According to r²SCAN+rVV10, AgScPo2 (P-3m1, no. 164) has a constant-volume heat capacity at 50 K of 59.6 J/(mol K), a constant-volume heat capacity at 100 K of 84.4 J/(mol K), a constant-volume heat capacity at 200 K of 95.2 J/(mol K), a constant-volume heat capacity at 298 K of 97.6 J/(mol K), a constant-volume heat capacity at 600 K of 99.2 J/(mol K) and a constant-volume heat capacity at 1000 K of 99.6 J/(mol K). At the DFT-r2SCAN level, Cu2CaS2 (P-3m1, no. 164) shows a constant-volume heat capacity at 50 K of 37.5 J/(mol K), a constant-volume heat capacity at 100 K of 76.0 J/(mol K), a constant-volume heat capacity at 200 K of 107.0 J/(mol K), a constant-volume heat capacity at 298 K of 116.0 J/(mol K), a constant-volume heat capacity at 600 K of 122.5 J/(mol K) and a constant-volume heat capacity at 1000 K of 124.0 J/(mol K). At the r²SCAN+rVV10 level, TmTlTe2 (R-3m, no. 166) shows a constant-volume heat capacity at 50 K of 63.6 J/(mol K), a constant-volume heat capacity at 100 K of 87.6 J/(mol K), a constant-volume heat capacity at 200 K of 96.4 J/(mol K), a constant-volume heat capacity at 298 K of 98.4 J/(mol K), a constant-volume heat capacity at 600 K of 99.2 J/(mol K) and a constant-volume heat capacity at 1000 K of 99.6 J/(mol K). According to DFT-r2SCAN, LiAsF6·H2O (Imma) has a constant-volume heat capacity at 50 K of 40 J/(mol K), a constant-volume heat capacity at 100 K of 84 J/(mol K), a constant-volume heat capacity at 200 K of 152 J/(mol K), a constant-volume heat capacity at 298 K of 190 J/(mol K), a constant-volume heat capacity at 600 K of 233 J/(mol K) and a constant-volume heat capacity at 1000 K of 250 J/(mol K). According to DFT-r2SCAN, CaSr2TeO6 (P2_1/c, no. 14) has a constant-volume heat capacity at 50 K of 37 J/(mol K), a constant-volume heat capacity at 100 K of 92 J/(mol K), a constant-volume heat capacity at 200 K of 162 J/(mol K), a constant-volume heat capacity at 298 K of 197 J/(mol K), a constant-volume heat capacity at 600 K of 233 J/(mol K) and a constant-volume heat capacity at 1000 K of 243 J/(mol K). At the DFT-r2SCAN level, LiUO5B (P2_1/c, no. 14) shows a constant-volume heat capacity at 50 K of 22.4 J/(mol K), a constant-volume heat capacity at 100 K of 60.0 J/(mol K), a constant-volume heat capacity at 200 K of 110.4 J/(mol K), a constant-volume heat capacity at 298 K of 137.6 J/(mol K), a constant-volume heat capacity at 600 K of 175.2 J/(mol K) and a constant-volume heat capacity at 1000 K of 189.6 J/(mol K). At the r²SCAN+U level, GeV2O4F2 (Pnma) shows a constant-volume heat capacity at 50 K of 17.1 J/(mol K), a constant-volume heat capacity at 100 K of 59.4 J/(mol K), a constant-volume heat capacity at 200 K of 127.8 J/(mol K), a constant-volume heat capacity at 298 K of 165.6 J/(mol K), a constant-volume heat capacity at 600 K of 206.1 J/(mol K) and a constant-volume heat capacity at 1000 K of 216.9 J/(mol K). According to DFT-r2SCAN, VBeLa3S7 (P6_3, no. 173) has a constant-volume heat capacity at 50 K of 68 J/(mol K), a constant-volume heat capacity at 100 K of 158 J/(mol K), a constant-volume heat capacity at 200 K of 241 J/(mol K), a constant-volume heat capacity at 298 K of 270 J/(mol K), a constant-volume heat capacity at 600 K of 292 J/(mol K) and a constant-volume heat capacity at 1000 K of 296 J/(mol K). According to DFT-r2SCAN, Mg2SiSe4 (Pnma, no. 62) has a constant-volume heat capacity at 50 K of 48.3 J/(mol K), a constant-volume heat capacity at 100 K of 102.2 J/(mol K), a constant-volume heat capacity at 200 K of 145.6 J/(mol K), a constant-volume heat capacity at 298 K of 159.6 J/(mol K), a constant-volume heat capacity at 600 K of 170.8 J/(mol K) and a constant-volume heat capacity at 1000 K of 172.9 J/(mol K). At the DFT-r2SCAN level, Y2FeC4 (Ibam) shows a constant-volume heat capacity at 50 K of 16.8 J/(mol K), a constant-volume heat capacity at 100 K of 49.7 J/(mol K), a constant-volume heat capacity at 200 K of 97.3 J/(mol K), a constant-volume heat capacity at 298 K of 123.9 J/(mol K), a constant-volume heat capacity at 600 K of 155.4 J/(mol K) and a constant-volume heat capacity at 1000 K of 166.6 J/(mol K). Experimentally, C2H4O2N2 (P21/c) has a heat capacity of 99.12 J/(mol K) (298.15 K, quoted from NIST WebBook). At the r²SCAN+rVV10 level, C2H4O2N2 (P2_1/c, no. 14) shows a constant-volume heat capacity at 50 K of 23 J/(mol K), a constant-volume heat capacity at 100 K of 49 J/(mol K), a constant-volume heat capacity at 200 K of 77 J/(mol K), a constant-volume heat capacity at 298 K of 99 J/(mol K), a constant-volume heat capacity at 600 K of 155 J/(mol K) and a constant-volume heat capacity at 1000 K of 195 J/(mol K). At the DFT-r2SCAN level, Cs2CdSe2O6 (R-3m, no. 166) shows a constant-volume heat capacity at 50 K of 82 J/(mol K), a constant-volume heat capacity at 100 K of 142 J/(mol K), a constant-volume heat capacity at 200 K of 197 J/(mol K), a constant-volume heat capacity at 298 K of 226 J/(mol K), a constant-volume heat capacity at 600 K of 257 J/(mol K) and a constant-volume heat capacity at 1000 K of 268 J/(mol K). In the lab, As2Se3 (P21/c) shows a heat capacity of 121.6 J/(mol K) (298 K). At the r²SCAN+rVV10 level, monoclinic arsenic selenide (As2Se3) (P2_1/c, no. 14) shows a constant-volume heat capacity at 50 K of 49.5 J/(mol K), a constant-volume heat capacity at 100 K of 86.0 J/(mol K), a constant-volume heat capacity at 200 K of 111.5 J/(mol K), a constant-volume heat capacity at 298 K of 118.5 J/(mol K), a constant-volume heat capacity at 600 K of 123.0 J/(mol K) and a constant-volume heat capacity at 1000 K of 124.0 J/(mol K). At the DFT-r2SCAN level, IrSm2NaO6 (P2_1/c, no. 14) shows a constant-volume heat capacity at 50 K of 38 J/(mol K), a constant-volume heat capacity at 100 K of 89 J/(mol K), a constant-volume heat capacity at 200 K of 162 J/(mol K), a constant-volume heat capacity at 298 K of 199 J/(mol K), a constant-volume heat capacity at 600 K of 234 J/(mol K) and a constant-volume heat capacity at 1000 K of 244 J/(mol K). According to r²SCAN+U, MoPO4F (C2/m, no. 12) has a constant-volume heat capacity at 50 K of 16.8 J/(mol K), a constant-volume heat capacity at 100 K of 46.9 J/(mol K), a constant-volume heat capacity at 200 K of 91.7 J/(mol K), a constant-volume heat capacity at 298 K of 117.6 J/(mol K), a constant-volume heat capacity at 600 K of 152.6 J/(mol K) and a constant-volume heat capacity at 1000 K of 165.9 J/(mol K). According to DFT-r2SCAN, yttrium scandate (YScO3) (Ibca, no. 73) has a constant-volume heat capacity at 50 K of 8.5 J/(mol K), a constant-volume heat capacity at 100 K of 34.0 J/(mol K), a constant-volume heat capacity at 200 K of 77.0 J/(mol K), a constant-volume heat capacity at 298 K of 98.0 J/(mol K), a constant-volume heat capacity at 600 K of 117.0 J/(mol K) and a constant-volume heat capacity at 1000 K of 122.0 J/(mol K). Measurements on GaSe (P-6m2) find a heat capacity of 47.9 J/(mol K) (calorimetry 60-300 K). At the r²SCAN+rVV10 level, δ-gallium selenide (GaSe) shows a constant-volume heat capacity at 50 K of 16.2 J/(mol K), a constant-volume heat capacity at 100 K of 31.8 J/(mol K), a constant-volume heat capacity at 200 K of 43.6 J/(mol K), a constant-volume heat capacity at 298 K of 46.8 J/(mol K), a constant-volume heat capacity at 600 K of 49.2 J/(mol K) and a constant-volume heat capacity at 1000 K of 49.6 J/(mol K). According to r²SCAN+rVV10, silver tetrachloroaurate (AgAuCl4) (C2/c, no. 15) has a constant-volume heat capacity at 50 K of 61.8 J/(mol K), a constant-volume heat capacity at 100 K of 100.2 J/(mol K), a constant-volume heat capacity at 200 K of 130.8 J/(mol K), a constant-volume heat capacity at 298 K of 140.4 J/(mol K), a constant-volume heat capacity at 600 K of 147.0 J/(mol K) and a constant-volume heat capacity at 1000 K of 148.8 J/(mol K). According to DFT-r2SCAN, IrNa4O4 (I4/m, no. 87) has a constant-volume heat capacity at 50 K of 31.5 J/(mol K), a constant-volume heat capacity at 100 K of 90.0 J/(mol K), a constant-volume heat capacity at 200 K of 157.5 J/(mol K), a constant-volume heat capacity at 298 K of 186.3 J/(mol K), a constant-volume heat capacity at 600 K of 213.3 J/(mol K) and a constant-volume heat capacity at 1000 K of 220.5 J/(mol K). At the DFT-r2SCAN level, Ag2SrBaTe2F2 (P4mm, no. 99) shows a constant-volume heat capacity at 50 K of 96.0 J/(mol K), a constant-volume heat capacity at 100 K of 152.8 J/(mol K), a constant-volume heat capacity at 200 K of 184.8 J/(mol K), a constant-volume heat capacity at 298 K of 192.8 J/(mol K), a constant-volume heat capacity at 600 K of 197.6 J/(mol K) and a constant-volume heat capacity at 1000 K of 199.2 J/(mol K). According to r²SCAN+rVV10, 2H-molybdenum ditelluride (MoTe2) (P6_3/mmc, no. 194) has a constant-volume heat capacity at 50 K of 23.7 J/(mol K), a constant-volume heat capacity at 100 K of 48.9 J/(mol K), a constant-volume heat capacity at 200 K of 66.3 J/(mol K), a constant-volume heat capacity at 298 K of 70.8 J/(mol K), a constant-volume heat capacity at 600 K of 73.8 J/(mol K) and a constant-volume heat capacity at 1000 K of 74.4 J/(mol K). At the DFT-r2SCAN level, Al4C2SeS (I-4, no. 82) shows a constant-volume heat capacity at 50 K of 14.4 J/(mol K), a constant-volume heat capacity at 100 K of 55.2 J/(mol K), a constant-volume heat capacity at 200 K of 116.8 J/(mol K), a constant-volume heat capacity at 298 K of 148.8 J/(mol K), a constant-volume heat capacity at 600 K of 183.2 J/(mol K) and a constant-volume heat capacity at 1000 K of 193.6 J/(mol K). At the DFT-r2SCAN level, InGd3O6 (R-3, no. 148) shows a constant-volume heat capacity at 50 K of 37 J/(mol K), a constant-volume heat capacity at 100 K of 94 J/(mol K), a constant-volume heat capacity at 200 K of 171 J/(mol K), a constant-volume heat capacity at 298 K of 206 J/(mol K), a constant-volume heat capacity at 600 K of 237 J/(mol K) and a constant-volume heat capacity at 1000 K of 245 J/(mol K). At the r²SCAN+U level, CrMnF4 (P2_1/c, no. 14) shows a constant-volume heat capacity at 50 K of 27.6 J/(mol K), a constant-volume heat capacity at 100 K of 67.8 J/(mol K), a constant-volume heat capacity at 200 K of 112.2 J/(mol K), a constant-volume heat capacity at 298 K of 129.6 J/(mol K), a constant-volume heat capacity at 600 K of 144.0 J/(mol K) and a constant-volume heat capacity at 1000 K of 147.6 J/(mol K).